Computed values

compound; space group; case; method; remark; result; expt.
Bi2Sn2Te2S3(0001) surface; P-3m1; -; r2SCAN+rVV10; -; surface ionization energy 5.05 eV; -
Cr2Si5O12; P-1; -; r2SCAN+U; -; volume 13.3 Å³/atom; -
LaBiF6; Amm2; holes; HSE06 + SOC; -; "Seebeck coefficient at 900 K (doping 1e+18 per cm³) 803 μV/K; Seebeck coefficient at 900 K (doping 1e+19 per cm³) 604 μV/K; Seebeck coefficient at 900 K (doping 1e+20 per cm³) 406 μV/K; Seebeck coefficient at 900 K (doping 1e+21 per cm³) 206 μV/K"; -
Mg6CuZn; I4/mmm; -; DFT (r2SCAN); -; "permittivity at 633 nm (ε1) -32; permittivity at 633 nm (ε2) 16"; -
Al6O3(PO4)4; C2; -; hybrid DFT (HSE06); with a line 91% as strong at 443 cm⁻¹; strongest Raman line above 50 cm⁻¹ in HSE06 153 cm⁻¹; -
BiIn2Te3; P-3m1; -; r2SCAN+rVV10; -; "density 7.23 g/cm³; energy above competing phases 55 meV/atom; cohesive energy 2.87 eV/atom; states at Fermi level 0.42 per eV per atom"; -
BaCrS3; Immm; (101) surface; DFT (r2SCAN); -; surface energy 0.16 J/m2; -
Ga5InP4Sb2; Pmm2; -; PET-OMat-S (machine-learned potential); -; lowest optical phonon at the zone centre (negative if imaginary) 50.39 cm⁻¹; -
Sc6NiPd5; Immm; -; DFT (r2SCAN); -; "absorption of a small sphere in water (400 to 700 nm) 29 μm²/μm³; absorption of a small sphere in water (700 to 1350 nm) 7.3 μm²/μm³"; -
La2In; P-6m2; -; DFT (r2SCAN); -; states at the Fermi level 0.75 per eV per atom; -
Cs2PtBr4; P4/mmm; -; r2SCAN+rVV10 shifted to the HSE06 gap; -; "refractive index at 589 nm (across c) 1.88; refractive index at 589 nm (along c) 1.68"; -
In2TeS5; P1; -; DFT (r2SCAN); -; "refractive indices for light polarised (at θ = 70° from z and φ = 43° from x) 2.205; refractive indices for light polarised (at θ = 74° from z and φ = 139° from x) 2.566; refractive indices for light polarised (at θ = 26° from z and φ = −95° from x) 2.714"; -
PdAu4Zn3; I4/mmm; -; DFT (r2SCAN); -; "reflectance (450 nm) 55 %; reflectance (550 nm) 64 %; reflectance (633 nm) 76 %; reflectance (650 nm) 77 %"; -
Ba3MgIn2; P4/mmm; -; DFT (r2SCAN); -; "electrons per atom (filled shells, Ba 5p) 6.0; band centre from the Fermi level (filled shells, Ba 5p) -14.13 eV; electrons per atom (filled shells, In 5s) 1.7; band centre from the Fermi level (filled shells, In 5s) -5.00 eV; electrons per atom (filled shells, In 5p) 2.7; band centre from the Fermi level (filled shells, In 5p) -0.97 eV"; -
Ru3PtAl4; R-3m; -; DFT (r2SCAN); -; "plasma frequency 5.85 eV; rms Fermi velocity 8.21 ×10⁵ m/s; resistivity times mean free path 12.2 ×10⁻¹⁶ Ω m²; lowest plasma frequency 5.29 eV; highest plasma frequency 6.11 eV; resistivity times mean free path along best axis 11.4 ×10⁻¹⁶ Ω m²"; -
CsMgAlP2; Cccm; -; hybrid DFT (HSE06); -; "theoretical least direct gap 2.57 eV; density 3.09 g/cm³; energy above competing phases -66 meV/atom"; -
wurtzite zinc selenide; -; -; r2SCAN+rVV10; -; "shear modulus 29 GPa; Young's modulus 77 GPa"; ZnSe (F-43m): shear modulus = 29.1 GPa, Young's modulus = 67.2 GPa (polycrystal, 298 K, chemical vapour deposited)
Li2PdAuCd4; P4/mmm; -; DFT (r2SCAN); -; "width of hyperbolic range 0.00 eV; mean interband ε2 from 800 to 2500 nm 20"; -
C18H12N2NiS2; P2_1/c; -; r2SCAN+rVV10; -; "electron density of states mass 2.6 m_e; effective density of conduction states at 300 K 1.1e+20 per cm³; distance to the next conduction band of its spin 0.00 eV; distance to the conduction bottom of the other spin 0.28 eV; hole mass 1.5 m_e; hole density of states mass 1.3 m_e"; -
molybdenum tribromide (MoBr3); Pmmn; -; revTPSS; it relaxed far from the starting structure; theoretical least direct gap 1.65 eV; -
RbPuO(AsO4); C2/c; -; DFT (r2SCAN); -; net moment 0.50 μB/atom; -
EuIn2As2; P6_3/mmc; -; PBE0; -; volume 28.0 Å³/atom; volume = 27.42 Å³/atom (90 K, diffraction)
rock-salt SrTe; Fm-3m; holes; HSE06 + SOC; -; "Seebeck coefficient at 900 K (doping 1e+18 per cm³) 606 μV/K; Seebeck coefficient at 900 K (doping 1e+19 per cm³) 408 μV/K; Seebeck coefficient at 900 K (doping 1e+20 per cm³) 219 μV/K; Seebeck coefficient at 900 K (doping 1e+21 per cm³) 81 μV/K"; -
Rb2Tc3Se6; C2/c; -; r2SCAN+rVV10; -; "electrons per atom (filled shells, Rb 4p) 6.0; band centre from the valence band top (filled shells, Rb 4p) -11.33 eV; electrons per atom (filled shells, Tc 4d) 5.8; band centre from the valence band top (filled shells, Tc 4d) -3.21 eV; electrons per atom (filled shells, Se 4p) 4.5; band centre from the valence band top (filled shells, Se 4p) -2.97 eV"; -
CaCo4(TeO3)4Cl2; C2/c; -; r2SCAN+U+rVV10; -; "electron mass within layers 2.9 m_e; electron density of states mass 3.2 m_e; effective density of conduction states at 300 K 1.4e+20 per cm³; distance to the next conduction band of its spin 0.00 eV; distance to the conduction bottom of the other spin 0.06 eV; hole mass 7.2 m_e"; -
NbWMo2; Immm; -; DFT (r2SCAN); -; "mean Bader basin volume (Nb) 14.1 Å³; mean Bader basin volume (W) 18.1 Å³; mean Bader basin volume (Mo) 16.4 Å³"; -
CdZn7Se2Te6; Pmm2; -; HSEsol; -; theoretical smallest direct gap 1.773 eV; -
Ag4Te3; Fd-3m; -; r2SCAN+rVV10; -; states at the Fermi level 0.19 per eV per atom; -
Sr6AlIr2O12; C2/m; at 300 K; DFT (r2SCAN); -; "lattice thermal conductivity within one 100 nm grain (a) 2.3 W/(m K); lattice thermal conductivity within one 100 nm grain (b) 3.1 W/(m K); lattice thermal conductivity within one 100 nm grain (c) 2.2 W/(m K)"; -
Zn2GeSiAs4; I-42m; (001) surface; r2SCAN+rVV10; -; surface energy 0.83 J/m2; -
Nb4C2PS; P-6m2; -; DFT (r2SCAN); doubtful: two programs disagree under PBEsol; energy of formation -0.95 eV/atom; -
NbCoSi; Pnma; -; DFT (r2SCAN); -; "elastic constant (C44) 157 GPa; elastic constant (C55) 150 GPa; elastic constant (C66) 174 GPa"; -